First-principles data

Ni$_{2}$AsSe$_{2}$, 2D slab, two layers, turned 180°, Se over Se by HSE06+D3(BJ) → calculated E$_{g}$ 0.00 eV
rhombohedral Ca$_{10}$Al$_{6}$Ge$_{9}$ (No. 166) by r2SCAN meta-GGA → K/μ 1.32, v$_{l}$ 5.53 km/s, shear-wave speed c$_{s}$ 3.40 km/s, mean sound velocity v$_{m}$ 3.75 km/s, Θ$_{D}$ 390 K, minimum lattice thermal conductivity κ$_{min}$ 0.84 W/m·K
orthorhombic SnGeSi$_{6}$ (No. 25) by r2SCAN meta-GGA (remark: without LO-TO splitting) → highest-frequency Γ mode without LO–TO splitting 483 cm-1
triclinic BaSnVF$_{6}$ (No. 1) by r2SCAN+U → atomic volume 15.3 Å3/atom
amorphous O$_{63.64}$La$_{18.18}$Hf$_{18.18}$, fluorine substitutional on oxygen (F$_{O}$), mean over sites, Fermi level at the valence band's top, against F2 molecules and O2 molecules by HSE06 hybrid DFT (remark: this method failed its lab check; a learned potential made the glass; the carrier often lies away from the defect) → ΔH$_{f}$ of the defect, charge state 0 0.67 eV, ΔH$_{f}$ of the defect, charge state -1 5.21 eV
Sr4PtZr3O12 (P-1) by r2SCAN meta-GGA → minimum platinum–oxygen bond distance d$_{min}$ 2.02 angstrom, minimum zirconium–oxygen bond distance d$_{min}$ 2.06 angstrom, minimum strontium–oxygen bond distance d$_{min}$ 2.51 angstrom
a-InGaZnO₄, Tl-on-In substitution, mean value for the sites sampled by HSE06 hybrid DFT (remark: this method missed its lab check; a learned potential made the glass; often inside a band) → vertical defect level above E$_{v}$, charge state -1 to -2 3.24 eV, vertical defect level below E$_{c}$, charge state -1 to -2 -0.58 eV
L12 TiPd3 (Pm-3m), -1.2% biaxial strain in the (111) plane by GGA-PBEsol → atomic volume 14.2 Å3/atom [lab value: unstrained TiPd3 (Pm-3m): volume = 13.94 Å³/atom (diffraction)]
La2MnCoSi6 (Amm2) by GGA-PBEsol (remark: doubtful: it relaxed to a cell whose proportions differ from the given one's by over 8%) → mean density of states in a window of roughly ±0.4 eV centred on E$_{F}$ 0.465 states/eV per atom, G$_{Hill}$ 72.70 GPa, E$_{Hill}$ 181.7 GPa, maximum zone-centre phonon frequency ω$_{max}$ of the modelled cell 401.5 cm-1, mixing enthalpy with respect to I4mm LaMnSi$_{3}$ and I4mm LaCoSi$_{3}$ -6.584 meV atom⁻¹, Poisson's ratio (Hill) 0.250
KNbO3 (P4mm), -4.5% uniaxial strain along [001] by optB88-vdW → total energy per atom referenced to zero strain 18.60 meV atom⁻¹, uniaxial normal stress (compression negative) -13.08 GPa
C8H6BrCl3O (P-1) by r2SCAN+rVV10 → stiffness matrix element C$_{44}$ 5.3 GPa, stiffness matrix element C$_{55}$ 5.8 GPa, stiffness matrix element C$_{66}$ 2.5 GPa, stiffness matrix element C$_{14}$ 0.9 GPa, stiffness matrix element C$_{15}$ -0.5 GPa, stiffness matrix element C$_{16}$ 0.1 GPa
tetragonal UMn$_{2}$Ge$_{2}$ (No. 139) by r2SCAN meta-GGA → ε″ (interband, 3 eV) 12, ε″ (interband, 5 eV) 11
cubic LaYAl$_{2}$ (No. 225) by r2SCAN meta-GGA → plasma energy 3.67 eV, RMS Fermi velocity 6.45 ×10⁵ m/s, ρ·λ 25.2 ×10⁻¹⁶ Ω m²
NdZnSbO (P4/nmm) by r2SCAN meta-GGA → average ion-clamped dielectric constant 10.35
monoclinic Mg$_{2}$BeO$_{3}$ (No. 9) by GGA-PBEsol → formation energy -2.61 eV per atom
Nb2AuAl3 (P63/mmc) by r2SCAN meta-GGA (remark: metallic, and in good metals electrons carry most of the heat) → K/μ 1.57, v$_{l}$ 6.18 km/s, shear-wave speed c$_{s}$ 3.63 km/s, mean sound velocity v$_{m}$ 4.02 km/s, Θ$_{D}$ 475 K, minimum lattice thermal conductivity κ$_{min}$ 1.2 W/m·K
L12 FeNi$_{3}$ (No. 221) by PBE0 → spin moment of iron 3.56 μB, spin moment of nickel 1.01 μB [lab value: ordered moment = 2.97 μB (for Fe, neutron diffraction), ordered moment = 0.62 μB (Cu3Au type, for Ni, ordered state)]
tetragonal Al$_{3}$B$_{2}$As$_{5}$ (No. 119) by HSE06 hybrid DFT → calculated smallest valence-to-conduction band gap at the same k-point 1.273 eV, orientationally averaged effective hole mass (harmonic average) 0.284 mₑ
La4Y3MgTe8 (R-3m) by r2SCAN+rVV10 → average interband dielectric loss factor ε″ over the 800–2500 nm band 8.1
LaRuCo2 (C2/m) by GGA-PBEsol (remark: doubtful: it relaxed to a cell whose proportions differ from the given one's by over 8%) → mean density of states in a window of roughly ±0.4 eV centred on E$_{F}$ 1.069 states/eV per atom, near-E$_{F}$ spin polarization -30.20 %, largest local magnetic moment (spin contribution) 1.087 μB
tetragonal SrCa$_{2}$Zn$_{3}$ (No. 123) by r2SCAN meta-GGA → resistivity–mean free path product along the worst axis 17.0 ×10⁻¹⁶ Ω m²
trigonal BaVMo$_{2}$O$_{8}$ (No. 164) by r2SCAN+U shifted to the HSE06 gap → calculated E$_{onset}$ − E$_{g}$ 0.14 eV, absorption threshold for vertical transitions at α = 10 μm⁻¹ 2.06 eV, direct absorption coefficient at 589 nm 20 per μm, theoretical maximum power conversion efficiency of a 0.5 μm thick solar cell from direct absorption 21.8 %
orthorhombic ScTi$_{3}$ (No. 59), neutral antisite scandium on the titanium sublattice (Sc$_{Ti}$) (site 1 of 2), 32-atom cell, Ti-rich by GGA-PBEsol → E$_{f}$ 0.02 eV
tetragonal Y$_{5}$Pd$_{2}$Te (No. 140) by r2SCAN meta-GGA → Te 5p orbital occupancy per atom 4.4, occupied Te 5p band center relative to the Fermi level -4.52 eV
cubic NaLi$_{3}$N (No. 227) by HSE06 hybrid DFT → calculated E$_{g}$ 0.00 eV
MnPt5Cu2 (I4/mmm) by r2SCAN + spin-orbit coupling → magneto-crystalline anisotropy energy density K$_{MCA}$ 5.16 MJ/m³, anisotropy energy E$_{ani}$ 3.7 meV per magnetic atom, μ₀H_K 23 T, dimensionless magnetic hardness (κ) 4.61, theoretical maximum energy product 61 kJ/m³, spin part of the magnetisation 0.55 T
cubic BePo (No. 216), hydrogen in an interstitial position (H$_{i}$) by r2SCAN, against HSE06's band edges → position of the defect's donor level below E$_{CBM}$ 1.79 eV, E$_{A}$ − E$_{V}$ 0.45 eV, depth ΔE of the deepest defect level from the closer of E$_{c}$ and E$_{v}$ 0.45 eV, E$_{f}$(H_i⁺, E$_{F}$ = E$_{VBM}$) 1.59 eV
rhombohedral In$_{4}$AlAs$_{3}$Sb$_{2}$ (No. 160), +1.5% biaxial strain in the (0001) plane, other dimensions held by GGA-PBEsol → lowest q = 0 optical phonon frequency ν$_{opt}$ (minus sign if imaginary) 27.48 cm-1
hexagonal KHgNO$_{3}$Cl$_{2}$ (No. 194) by LAK (remark: doubtful: it includes the strain energy of another functional's geometry) → formation energy -0.95 eV per atom
triclinic Cs$_{4}$B$_{9}$S$_{9}$ (No. 2) by r2SCAN meta-GGA → static dielectric constant 6.4
tetragonal HfRhPdZn (No. 119) by r2SCAN meta-GGA → electronic density of states N(E$_{F}$) with SO coupling 0.29 per eV per atom
tetragonal CuMgZnAlS$_{4}$ (No. 82) by GGA-PBEsol → ε$_{∞}$ (isotropic average) 5.908, directionally averaged long-wavelength refractive index 2.431, n$_{e}$ − n$_{o}$ -0.030